Simulation summary

When orthorhombic In4AlP4Bi in Imm2 is calculated with HSE06, the atomic volume is 27 A^3/atom.
In experiments on SmK3As2S8 (C2/c), the band gap is 2.2 eV (UV/vis/NIR spectroscopy). We ran B3LYP on monoclinic SmK3As2S8 in C2/c (on the r2SCAN+rVV10 structure) (remark: 4f levels left out) and found that its computed E_gap is 3.1 eV.
When tetragonal FeMnPaP2 in I-4m2 is calculated with r2SCAN, the ΔHf is -0.8 eV per atom.
When trigonal Li6OTe2 in P-3m1 is calculated with PBEsol+D4, the elastic Debye temperature θD is 336.2 K.
We ran r2SCAN on triclinic Ir6RuMn2 in P-1 and found that its ΔHf is -0.1 eV per atom.
We ran HSE06 on orthorhombic CrMn2Te4 in Imma and found that its computed E_gap is 0.0 eV.
When trigonal Mo2AlKO8 in P-3m1 is calculated with r2SCAN, the Pugh's ratio B/G is 1.44, the longitudinal wave speed cL is 5.00 km s⁻¹, the S-wave velocity VS is 3.00 km s⁻¹, the average sound velocity is 3.32 km s⁻¹, the Debye temperature is 395 K and the minimum lattice thermal conductivity κ_min is 0.98 W/m·K.
We ran HSE06 on Ti(Al)–Zr(Al) in AlN (remark: another spin is within 0.1 eV) and found that its magnetic moment (q = -1) is 1 Bohr magnetons.
We ran r2SCAN on orthorhombic Zn5PdSc6 in Cmmm and found that its volume-specific absorption cross-section σ_abs/V of a small sphere in H₂O (400–700 nm) is 20 μm²/μm³ and its volume-specific absorption cross-section σ_abs/V of a small sphere in H₂O (700–1350 nm) is 8.5 μm²/μm³.
When orthorhombic BiNa2Cs in Pmmn (-0.5% uniaxial strain along [010]) is calculated with PBEsol (remark: without LO-TO splitting), the highest Γ-point phonon frequency is 178 cm-1.
We ran r2SCAN on o-HfO2 in Pca2_1 and found that its large-polaron binding energy for holes is 257 meV and its electron polaron binding energy (Fröhlich model) is 255 meV.
We ran r2SCAN on cubic Ni6Zr3Si2 in Im-3m and found that its average Bader volume per Zr atom is 15.0 Å³, its average Bader volume per Ni atom is 12.5 Å³ and its average Bader volume per Si atom is 15.2 Å³.
When monoclinic Ag2RhBa5 in C2/c is calculated with r2SCAN, the electric field gradient (EFG) Vzz at rhodium nuclei is 2.97 ×10²¹ V/m², the rhodium electric field gradient (EFG) asymmetry parameter is 0.56, the electric field gradient (EFG) Vzz at silver nuclei is 3.92 ×10²¹ V/m² and the silver electric field gradient (EFG) asymmetry parameter is 0.63.
When tetragonal Pd4Ba2GeAs3 in P-4m2 is calculated with r2SCAN, the lightness in the CIE L*a*b* color space is 77, the CIE a* is 1, the b* (CIELAB color) is 36 and the C* (CIELAB color) is 36.
We ran r2SCAN on rhombohedral Al7Au3Ca in R-3c and found that its total DOS at the Fermi energy calculated with SOC is 0.38 per eV per atom.
When tetragonal ZnIr2Zr in P4/mmm is calculated with r2SCAN, the unscreened plasma frequency is 3.55 eV, the vF,rms is 4.24 ×10⁵ m/s, the ρλ is 18.9 ×10⁻¹⁶ Ω m², the smallest principal plasma frequency is 1.02 eV, the highest plasma frequency ωp in any direction is 4.29 eV and the ρλ product along the best axis is 13.2 ×10⁻¹⁶ Ω m².
When SrCuScTeS2 in Cmcm is calculated with r2SCAN, the energy offset between the first and second valence bands is 0.28 eV.
We ran SOGGA on the (100) surface of monoclinic NiPd2F8 in C2/m (13.4 Å film) (remark: not the ground state; doubtful: the run may have ended in a false, metastable or unconverged electronic or spin state) and found that its magnetic moment is 0.1 μB/atom.
When wolframite-type TaGaO4 (-1% uniaxial strain along [100]) is calculated with PBEsol, the static k value is 23.
When the In0.25Al0.5625Ga0.1875Sb/CdS0.125Se0.25Te0.625 interface, pseudomorphic on MgSe0.5Te0.5(110) is calculated with HSE06 + SOC, the valence band discontinuity ΔEv (positive if higher in In0.25Al0.5625Ga0.1875Sb) is 0.688 eV, the computed Eg(In0.25Al0.5625Ga0.1875Sb) is 1.167 eV and the computed Eg(CdS0.125Se0.25Te0.625) is 1.126 eV.
We ran r2SCAN on orthorhombic ZnBaTe2O7 in Ama2 and found that its ΔHf is -1.7 eV per atom.
We ran r2SCAN on Ca3MgGa3 in Cmcm and found that its electric field gradient (EFG) Vzz at magnesium nuclei is 2.14 ×10²¹ V/m², its magnesium electric field gradient (EFG) asymmetry parameter is 0.05, its Mg quadrupolar coupling constant CQ (absolute value) is 10.3 MHz and its highest NQR transition frequency for Mg is 3.09 MHz.
We ran r2SCAN on SrAu4In4 in P42/nmc and found that its per-atom electron population of the occupied Au(5d) states is 9.6, its Au 5d-band center vs. EF (occupied states) is -4.93 eV, its per-atom electron population of the occupied In(5s) states is 1.3, its In 5s-band center vs. EF (occupied states) is -5.63 eV, its per-atom electron population of the occupied In(5p) states is 2.3 and its In 5p-band center vs. EF (occupied states) is -3.34 eV.
We ran r2SCAN on tetragonal Rh4Ca2GeSb3 in P-4m2 and found that its computed band gap including spin-orbit coupling is 0.00 eV.
We ran r2SCAN on amorphous SiO2/largely crystalline HfO2 with a layer of Ba-W oxide containing 50% Ba and 50% W (remark: a learned potential made the glass) and found that its threshold voltage shift is -0.804 V, its increase in total thickness (Δd) is 3.689 Å and its per-cation energy referenced to the corresponding crystalline oxide is -1.154 eV.
When RaAlO6I in P312 is calculated with HSEsol, the computed E_gap is 4.5 eV.
We ran r²SCAN+rVV10 with HSE06 band edges on As(Se) in monoclinic ZrSe3 in P2_1/m (site 2e at 0.61 0.25 0.83, in the growth that favours it most) and found that its energy of formation for net charge +3 with the electron chemical potential at the VBM is 1.29 eV, its energy of formation for net charge +2 with the electron chemical potential at the VBM is 1.19 eV, its energy of formation for net charge +1 with the electron chemical potential at the VBM is 1.11 eV, its energy of formation for net charge 0 with the electron chemical potential at the VBM is 1.15 eV and its energy of formation for net charge -1 with the electron chemical potential at the VBM is 1.65 eV.
When hexagonal Nb5Ge3B in P6_3/mcm is calculated with r2SCAN, the elastic shear modulus is 120 GPa, the Young's modulus of elasticity is 299 GPa, the Poisson's ratio ν is 0.25, the calculated density is 8.33 g/cm3, the modulus of hydrostatic compression is 199 GPa and the elastic anisotropy index Aᵁ is 0.01.
We ran r²SCAN+rVV10 with HSE06 band edges on R-3m Ti5Al2C3(0001) on P42/nmc ZrO2(001) (remark: this method failed a lab check: a barrier's change between two metals on one substrate) and found that its electron barrier height is 0.63 eV and its hole barrier height is 5.07 eV.
We ran r2SCAN on ZnAl2S4 in R32 and found that its magnetic moment is 0.0 μB/atom.
We ran r2SCAN on NaY2AgSe4 in P2/m (at 2 GPa) and found that its static k value is 17.
We ran HSE06 on C(As) in orthorhombic In2Ca3As4 in Pnnm (site 4g at 0.26 0.57 0) and found that its trap level Et − Ev (0/1−) is 0.01 eV and its trap depth Ec − Et (0/1−) is 0.86 eV.